Computed values

Q: What does r2SCAN meta-GGA give for SrAlSiH in P3m1 (remark: signs depend on the cell's orientation)?
A: The electrons' part of the Pockels coefficient (r33) is -10.4 pm/V, the electrons' part of the Pockels coefficient (r51) is -1.54 pm/V, the electrons' part of the Pockels coefficient (r22) is -0.39 pm/V and the electrons' part of the Pockels coefficient (r13) is -1.24 pm/V.

Q: What does r2SCAN + spin-orbit coupling give for conduction electrons in ordered Mg$_{0.75}$Zn$_{0.25}$Te in P-43m?
A: The highest power factor over relaxation time (with a coefficient of at least 100 microvolt per K, 900 K) is 18 ×10¹⁰ W/(m K² s).

Task: estimate the r2SCAN+rVV10 result for amorphous La$_{0.54}$Ti$_{0.46}$O$_{1.73}$ (remark: a learned potential made the glass).
Answer: mean Born charge (La) 4.27 e, mean Born charge (O) -2.52 e and mean Born charge (Ti) 4.45 e

Q: What does r2SCAN meta-GGA give for La$_3$Al$_2$I$_4$ in P2$_1$/m?
A: The shear modulus is 10 GPa and the Young's modulus is 24 GPa.

Task: estimate the PET-OMAD-S (machine-learned potential) result for Sc$_2$RuAu in Fm-3m.
Answer: volume 17.2 Å³ per atom

Q: What does DFT (PBEsol) give for MgCd2Zn2O5 in R3m (+2% biaxial strain in the (10-10) plane) (remark: without LO-TO splitting)?
A: The highest zone-center phonon frequency is 586 cm⁻¹.

Task: estimate the LDA+U result for LiNiO$_6$I in P312.
Answer: mean electron effective mass 1.39 electron masses

Q: What does r2SCAN meta-GGA give for YNiSi in I4$_1$md?
A: The mean Bader basin volume (Y) is 15.1 Å³, the mean Bader basin volume (Ni) is 18.4 Å³ and the mean Bader basin volume (Si) is 20.6 Å³.

Q: What does r2SCAN+rVV10 give for Hf1 P1 S6 Sb1 in No. 4?
A: The formation energy is -0.78 eV per atom.

Task: estimate the r2SCAN meta-GGA result for Sc$_2$GeSe in Pmmn.
Answer: field gradient Vzz (Ge) -1.87 ×10²¹ V/m², field gradient's asymmetry (Ge) 0.69, quadrupole coupling size (Ge) 8.88 MHz, highest NQR line (Ge) 1.42 MHz, field gradient Vzz (Se) -0.93 ×10²¹ V/m² and field gradient's asymmetry (Se) 0.25

Q: What does DFT (PBEsol) give for Na$_2$ZnGeSeS$_3$ in Cm?
A: The bulk modulus is 40 GPa.

Q: What does r2SCAN meta-GGA give for MoFe2P12 in Pbcn?
A: The bulk over shear modulus is 1.18, the longitudinal sound speed is 8.61 km/s, the transverse sound speed is 5.44 km/s, the mean sound speed is 5.98 km/s, the Debye temperature is 732 K and the minimum lattice thermal conductivity is 1.8 W/(m K).

Task: estimate the r2SCAN+U result for SrCuRuO$_5$ in C2/c.
Answer: net magnetic moment 0.12 μB per atom

When Rb2PtC2 (P-3m1) is measured, the highest zone-centre phonon is 1833 cm⁻¹ (powder, Raman).
Task: estimate the r2SCAN meta-GGA result for Rb$_2$PtC$_2$ in P-3m1 (remark: without LO-TO splitting).
Answer: highest zone-center phonon frequency 1840 cm⁻¹

Task: estimate the r2SCAN+U result for Li$_4$Ni$_7$O$_{14}$ in P-1.
Answer: energy above hull 39 meV/atom and density 4.76 g/cm³

Task: estimate the r2SCAN with HSE06 band edges result for Ca on Y's site in orthorhombic YF3 in Pnma (remark: further charges may be stable).
Answer: unpaired electrons (charge 0) 1 and unpaired electrons (charge -1) 0.00